| Crystal | Symmetry | System | experiment | Theory | Volume per atom [Å3/atom] |
|---|---|---|---|---|---|
| hexagonal WC | P-6m2 | +2.4% strain applied along the [1-100] axis | unstrained WC (P-6m2): volume 10.32 Å³/atom (diffraction) | HSE06 | 10.4 |
| HfIr3 | Pm-3m | at 2 GPa | HfIr3 (Pm-3m) at ambient pressure: volume 15.13 Å³/atom (diffraction) | TM | 15.0 |